First-principles data

formula	symmetry	functional	result	lab value
lawsonite (CaAl2Si2O7(OH)2·H2O)	Cmcm	vdW-DF2	computed minimum direct energy gap 4.99 eV	-
SrI2	P42/mnm	DFT-HSE06	computed minimum direct energy gap 4.83 eV; theoretical density 3.82 g/cm^3; energy above the convex hull of competing phases 23 meV/atom	SrI2 (Pbca): density = 4.55 g/cm³
MgZr(BO3)2	R-3	DFT-HSE06	computed minimum direct energy gap 6.17 eV	-
SbPS	P1	DFT-HSE06	computed minimum direct energy gap 1.83 eV; computed SOC-corrected band gap 1.46 eV; computed E_g^dir (with SOC) 1.74 eV	-
ZrS3	P2_1/m	DFT-HSE06	computed minimum direct energy gap 2.06 eV; computed SOC-corrected band gap 1.97 eV	smallest direct gap = 2.57 eV (ZrSe3 type, single crystal, E perpendicular to b, optical absorption), band gap = 2.0 eV (roughly, at an unstated temperature)
Mg3Fe9O15N	R3m	DFT-HSE06	computed minimum direct energy gap 2.73 eV; theoretical density 4.63 g/cm^3; energy above the convex hull of competing phases 40 meV/atom	-
Cs3La(N3)6	P-1	DFT-HSE06	computed minimum direct energy gap 5.09 eV; computed SOC-corrected band gap 5.01 eV	-
CsNaZnH4	P2_1/m	DFT-HSE06	computed minimum direct energy gap 5.12 eV; computed SOC-corrected band gap 5.02 eV	-
ordered Hg0.5Zn0.5S	P3m1	DFT-HSE06	computed minimum direct energy gap 1.43 eV; computed SOC-corrected band gap 1.42 eV; computed E_g^dir (with SOC) 1.42 eV	-
Cs3NaHg2Cl8	P-3m1	DFT-HSE06	computed minimum direct energy gap 4.18 eV; computed SOC-corrected band gap 4.13 eV; computed E_g^dir (with SOC) 4.13 eV	-
Cs2MgSiS4	Fddd	DFT-HSE06	computed minimum direct energy gap 4.32 eV; computed SOC-corrected band gap 4.33 eV	-
beta-Na2U2O7	-	DFT-HSE06	computed minimum direct energy gap 3.70 eV; computed SOC-corrected band gap 3.10 eV; computed E_g^dir (with SOC) 3.23 eV	-
C24H46Cl2P2Pt	P-1	r2SCAN+rVV10	computed minimum direct energy gap 3.38 eV; computed SOC-corrected band gap 3.23 eV	-
Tl3PS4	Pnma	DFT-HSE06	computed minimum direct energy gap 2.63 eV; computed SOC-corrected band gap 2.42 eV; computed E_g^dir (with SOC) 2.45 eV	band gap = 2.2 eV (from P K emission and absorption edges, error 0.3 eV, X-ray emission and absorption), band gap = 2.0 eV (from S K emission and absorption edges, error 0.2 eV, X-ray emission and absorption)
Ca2AlO3F	P4/nmm	DFT-HSE06	computed minimum direct energy gap 6.40 eV; computed SOC-corrected band gap 5.43 eV	-
Sb2TeBr	R-3m	r2SCAN+rVV10	computed minimum direct energy gap 0.14 eV; computed SOC-corrected band gap 0.00 eV	-